Calculations on tetragonal NbNi<sub>3</sub>Pt<sub>4</sub> (I4/mmm, No. 139) with r²SCAN yield a magnetic moment of 0.0 μB/atom. Calculations on cubic NiPtPdCu (F-43m, No. 216) with HSE yield a magnetic moment of 0.4 μB/atom. Calculations on cubic BaTa<sub>2</sub>O<sub>6</sub> (Fm-3m, No. 225) with r²SCAN yield a magnetic moment of 0.0 μB/atom. With GGA-PBEsol, we obtain for the (001) surface of TmVO4 (I41/a) (5.5 Å film) a magnetic moment of 0.3 μB/atom. Calculations on trigonal VW<sub>3</sub>Se<sub>7</sub>Te (P3m1, No. 156) with r²SCAN+SOC yield a magnetic moment of 0.1 μB/atom. Calculations on tetragonal Ba<sub>2</sub>Cu<sub>3</sub>O<sub>4</sub>Cl<sub>2</sub> (I4/mmm, No. 139) with rev-vdW-DF2 yield a magnetic moment of 0.1 μB/atom. Calculations on Zr3Fe3NiGe2 (P-62m) with r²SCAN yield a magnetic moment of 0.8 μB/atom. Calculations on Nb2S (C2/m) with r²SCAN yield a magnetic moment of 0.0 μB/atom. With r²SCAN, we obtain for Ba2PtNpO6 (C2/m) a magnetic moment of 0.0 μB/atom. Calculations on orthorhombic Ti<sub>3</sub>WO<sub>8</sub> (Immm, No. 71) with PBEsol+SOC yield a magnetic moment of 0.1 μB/atom. Calculations on triclinic Na<sub>3</sub>MnTi<sub>2</sub>S<sub>6</sub> (P-1, No. 2) with r²SCAN yield a magnetic moment of 0.0 μB/atom. With r²SCAN, we obtain for AgTh2Nb3O12 (C2/c) a magnetic moment of 0.0 μB/atom. With GGA-PBEsol, we obtain for rhombohedral Ni<sub>3</sub>B (R-3c, No. 167) a magnetic moment of 0.0 μB/atom. With r²SCAN+rVV10, we obtain for monoclinic Co<sub>2</sub>AuTa<sub>4</sub>Se<sub>12</sub> (C2/m, No. 12) a magnetic moment of 0.0 μB/atom. Calculations on trigonal MnTi<sub>2</sub>S<sub>6</sub> (P-3m1, No. 164) with r²SCAN+rVV10 yield a magnetic moment of 0.3 μB/atom. Calculations on monoclinic K<sub>3</sub>Np<sub>2</sub>ZrS<sub>6</sub> (C2/m, No. 12) with r²SCAN+rVV10 yield a magnetic moment of 0.0 μB/atom. With PBEsol+SOC, we obtain for rhombohedral Ca<sub>4</sub>Co<sub>3</sub>Ir<sub>3</sub>Pb<sub>2</sub> (R-3m, No. 166) a magnetic moment of 0.3 μB/atom. Calculations on Ca6AuN (C2/m) with r²SCAN+rVV10 yield a magnetic moment of 0.1 μB/atom. Calculations on Sr3Fe2MoO9 (C2/m) with r²SCAN+U yield a magnetic moment of 0.0 μB/atom. With rMS-RPBEl, we obtain for orthorhombic Ta<sub>2</sub>FeCoNi<sub>4</sub> (Cmmm, No. 65) a magnetic moment of 0.4 μB/atom. With r²SCAN+U, we obtain for CaInMoF6 (P-31c) a magnetic moment of 0.3 μB/atom. With r²SCAN, we obtain for tetragonal CrMn<sub>2</sub>AlC (P4/mmm, No. 123) a magnetic moment of 0.0 μB/atom. Measurements on Mn2FeSbO6 (ilmenite-type, Fe/Sb disordered, R-3) find a saturation moment per atom of 0.435 μB (ceramic, 10 K, SQUID magnetometry). With r²SCAN+U, we obtain for perovskite Mn<sub>2</sub>FeSbO<sub>6</sub> a magnetic moment of 0.0 μB/atom. Calculations on cubic VCo (Pm-3m, No. 221) (+1.5% strain applied along the [111] axis) with WC yield a magnetic moment of 0.9 μB/atom. With SOGGA, we obtain for tetragonal MnGaAl<sub>2</sub> (I4/mmm, No. 139) a magnetic moment of 0.5 μB/atom. Calculations on trigonal CrZr<sub>2</sub>AsSe<sub>4</sub> (P3m1, No. 156) with r²SCAN+rVV10 yield a magnetic moment of 0.0 μB/atom. Calculations on hexagonal Mn<sub>2</sub>CoPo<sub>3</sub> (P6<sub>3</sub>/mmc, No. 194) with r²SCAN yield a magnetic moment of 1.8 μB/atom. Calculations on tetragonal Pd<sub>6</sub>FeCoAg<sub>4</sub> (I4/mmm, No. 139) with HSE12 (remark: not the ground state) yield a magnetic moment of 0.6 μB/atom. Calculations on monoclinic Hf<sub>6</sub>OsMo<sub>11</sub>O<sub>48</sub> (Cm, No. 8) with r²SCAN+rVV10 (remark: the magnetic order is undecided) yield a magnetic moment of 0.0 μB/atom. With r²SCAN+U, we obtain for trigonal NaBiMnF<sub>6</sub> (P-31c, No. 163) a magnetic moment of 0.0 μB/atom. With GGA-PBEsol, we obtain for orthorhombic CoCu (Pmma, No. 51) (20 GPa) a magnetic moment of 0.8 μB/atom. Experimentally, HgCr2Se4 (Fd-3m) has a saturation moment per atom of 0.806 μB (spinel). Calculations on spinel HgCr<sub>2</sub>Se<sub>4</sub> with optB88-vdW yield a magnetic moment of 0.9 μB/atom.